Simulation summary

We ran vdW-DF3-opt2 on α-NiS (P63/mmc) and found that its isotropic shear modulus is 19.2 GPa, its isotropic Young's modulus is 55.2 GPa, its isotropic Poisson's ratio is 0.437, its elastic constant C11 is 185 GPa, its elastic constant C12 is 146 GPa and its elastic constant C13 is 106 GPa.
As measured, NiAl (Pm-3m) has a shear modulus of 70 GPa (single crystal, aggregate average of measured single-crystal constants), a Young's modulus of 190 GPa, a Poisson's ratio of 0.31 (CsCl type (B2)), a C11 of 212 GPa (B2, single crystal, 298 K) and a C12 of 143.2 GPa (B2). We ran DFT (LDA) on B2 nickel monoaluminide (#221) and found that its isotropic shear modulus is 84.6 GPa, its isotropic Young's modulus is 220 GPa, its isotropic Poisson's ratio is 0.304, its elastic constant C11 is 244 GPa, its elastic constant C12 is 159 GPa and its elastic constant C13 is 159 GPa.
In the lab, NbCr2 (Fd-3m) shows a shear modulus of 81.7 GPa (experiment quoted from Thoma et al. 1997), a Young's modulus of 214.1 GPa (experiment quoted from Chu et al. 1995) and a Poisson's ratio of 0.34 (experiment quoted from Chu et al. 1995). We ran LAK on C15 NbCr2 and found that its isotropic shear modulus is 80.9 GPa, its isotropic Young's modulus is 196 GPa, its isotropic Poisson's ratio is 0.208, its elastic constant C11 is 220 GPa, its elastic constant C12 is 57.5 GPa and its elastic constant C13 is 57.5 GPa.
In experiments on V3Ge (Pm-3n), the C11 is 296.6 GPa (single crystal, 300 K, ultrasonic pulse technique) and the C12 is 104.2 GPa (single crystal, 300 K, ultrasonic pulse technique). We ran BLYP on A15 V3Ge (#223) and found that its isotropic shear modulus is 31.3 GPa, its isotropic Young's modulus is 88.4 GPa, its isotropic Poisson's ratio is 0.411, its elastic constant C11 is 206 GPa, its elastic constant C12 is 145 GPa and its elastic constant C13 is 145 GPa.
We ran MS2 on cubic rubidium borohydride (#216) and found that its isotropic shear modulus is 8.48 GPa, its isotropic Young's modulus is 21.0 GPa, its isotropic Poisson's ratio is 0.240, its elastic constant C11 is 32.0 GPa, its elastic constant C12 is 4.3 GPa and its elastic constant C13 is 4.3 GPa.
In the lab, FeAl2O4 (Fd-3m) shows a shear modulus of 84 GPa (hercynite spinel), a Poisson's ratio of 0.324 (spinel, 298 K, Hill average from single-crystal constants, ultrasonic pulse), a C11 of 266 GPa (hercynite, spinel, single crystal, 298 K) and a C12 of 182.5 GPa (hercynite, spinel, single crystal, 298 K). We ran r2SCAN+D4 on hercynite (iron aluminate) and found that its isotropic shear modulus is 83.7 GPa, its isotropic Young's modulus is 222 GPa, its isotropic Poisson's ratio is 0.325, its elastic constant C11 is 280 GPa, its elastic constant C12 is 177 GPa and its elastic constant C13 is 177 GPa.
When Mg2Si (Fm-3m) is measured, the shear modulus is 47.6 GPa (single crystal, isotropic average of measured single-crystal elastic constants), the Young's modulus is 120 GPa (antifluorite), the Poisson's ratio is 0.18, the C11 is 121 GPa and the C12 is 22 GPa (300 K). We ran r2SCAN+D4 on Mg2Si (Fm-3m) and found that its isotropic shear modulus is 52.2 GPa, its isotropic Young's modulus is 121 GPa, its isotropic Poisson's ratio is 0.161, its elastic constant C11 is 130 GPa, its elastic constant C12 is 24.0 GPa and its elastic constant C13 is 24.0 GPa.
When spinel-type potassium tetracyanocadmate is calculated with optB86b-vdW, the isotropic shear modulus is 2.34 GPa, the isotropic Young's modulus is 6.73 GPa, the isotropic Poisson's ratio is 0.436, the elastic constant C11 is 21.5 GPa, the elastic constant C12 is 15.4 GPa and the elastic constant C13 is 15.4 GPa.
We ran optB86b-vdW on InVO4 (Cmcm) and found that its isotropic shear modulus is 41.5 GPa, its isotropic Young's modulus is 106 GPa, its isotropic Poisson's ratio is 0.279, its elastic constant C11 is 200 GPa, its elastic constant C12 is 63.0 GPa and its elastic constant C13 is 71.9 GPa.
We ran LAK on B1 yttrium antimonide and found that its isotropic shear modulus is 37.0 GPa, its isotropic Young's modulus is 91.6 GPa, its isotropic Poisson's ratio is 0.238, its elastic constant C11 is 138 GPa, its elastic constant C12 is 18.1 GPa and its elastic constant C13 is 18.1 GPa.
Experiment gives Er (P63/mmc) a shear modulus of 29.8 GPa (hcp), a Young's modulus of 74.8 GPa (hcp), a Poisson's ratio of 0.238 (derived from other measured elastic data), a C11 of 86.34 GPa (hexagonal, single crystal, 298 K), a C12 of 29.4 GPa (hexagonal, single crystal, 298 K) and a C13 of 22.7 GPa (hcp, single crystal, 298 K, adiabatic). When hcp erbium is calculated with vdW-DF-cx, the isotropic shear modulus is 30.6 GPa, the isotropic Young's modulus is 75.3 GPa, the isotropic Poisson's ratio is 0.230, the elastic constant C11 is 85.1 GPa, the elastic constant C12 is 24.7 GPa and the elastic constant C13 is 25.9 GPa.
In the lab, Mo3Si (Pm-3n) shows a Young's modulus of 294.2 GPa (293 K) and a C11 of 505 GPa (single crystal, nanoindentation). When A15 trimolybdenum silicide (#223) is calculated with revPBE, the isotropic shear modulus is 127 GPa, the isotropic Young's modulus is 323 GPa, the isotropic Poisson's ratio is 0.278, the elastic constant C11 is 454 GPa, the elastic constant C12 is 137 GPa and the elastic constant C13 is 137 GPa.